DFT results

r2SCAN+rVV10 run on F₄O₅Tc₂ [P2₁/c] finished: atomic volume = 14 Å^3/atom; vs experimental value: volume = 14.42 Å³/atom (133 K, diffraction)
r²SCAN run on B₃LaO₁₀Sr₄ [Cm], absolute temperature 300 K finished: single-grain lattice thermal conductivity κ_l (a axis, 100 nm grain) = 1.0 W/m-K, κ_L ∥ b (within one 100 nm grain) = 1.0 W/m-K, κ_L ∥ c (within one 100 nm grain) = 1.5 W/m-K
r²SCAN run on YRh3Si2 [P6/mmm] finished: pressure dependence ∂ν_i/∂P of the highest-frequency vibration = 4.1 cm-1/GPa, Grueneisen coefficient of the highest-lying vibrational mode = 1.82, minimum phonon Gruneisen parameter with a low-frequency cutoff of 50 cm-1 = 0.0, bulk modulus = 189 GPa
r2SCAN+SOC run on Bi₃In₅S₁₂ [C2/m], electrons in the conduction band finished: Seebeck coefficient α for a doping density of 1e+18/cm³ at 600 K = -633 μV K⁻¹, Seebeck coefficient α for a doping density of 1e+19/cm³ at 600 K = -435 μV K⁻¹, Seebeck coefficient α for a doping density of 1e+20/cm³ at 600 K = -240 μV K⁻¹, Seebeck coefficient α for a doping density of 1e+21/cm³ at 600 K = -77 μV K⁻¹
r²SCAN run on RhSn₃Sr [I4mm] finished: bare Drude plasma energy = 3.90 eV, lowest of the three principal unscreened plasma energies = 3.61 eV, first (lowest) plasmon energy = 13.18 eV, plasmonic quality factor −ε_1/ε_2 at 633 nm = 0.00, solar absorptivity of the opaque material = 39 %, light transmittance τ_v of a 10 nm layer = 27 %
r²SCAN run on Pd6BP [R-3] (remark: metallic, and in good metals electrons carry most of the heat) finished: B/G = 4.92, longitudinal acoustic velocity = 4.57 km s⁻¹, transverse wave speed c_T = 1.83 km s⁻¹, Debye velocity = 2.07 km s⁻¹, Debye temperature = 253 K, κ_min = 0.77 W/m-K
r2SCAN+rVV10 with HSE06 band edges run on TiSi₂ (010) [Cmcm] on an orthorhombic Cs₂S (100) substrate (remark: this method failed a lab check: a barrier's change between two metals on one substrate) finished: barrier height Φ_Bn = 2.76 eV, barrier height Φ_Bp = 0.45 eV
LDA run on SrTl [Pm3̄m] (remark: without LO-TO splitting) finished: ω_max(Γ) = 98 cm^-1
HSE run on Al₃O₇SrY [Cmm2] finished: calculated minimum direct band gap = 6.18 eV, calculated electronic band gap E_g with SOC included = 5.96 eV
r²SCAN run on CoNi₂RuSi₈ [R3̄m] finished: unit-cell parameter a = 3.808 Å, lattice parameter c = 38.01 Å, density = 5.241 g/cm^3, mean nearest-neighbour distance = 2.321 Å, d_min(Si–first shell) = 2.274 Å, distance from Si to its farthest first-shell neighbor = 2.913 Å
LDA run on SiSn [Cm] finished: lowest Γ-point phonon frequency excluding acoustic modes (imaginary reported as negative) = 52.78 cm^-1
r2SCAN+rVV10 and r2SCAN run on CaMg2BiP [P3m1] finished: Raman shift of the strongest line = 239 cm^-1, area fraction of the most intense Raman line in per cent = 41, Raman scattering efficiency of the most intense mode = 2000 ×10⁻⁹ per cm per sr, sum of the scattering efficiencies of all Raman lines = 5000 ×10⁻⁹ per cm per sr, Tr(ε_∞)/3 = 8.89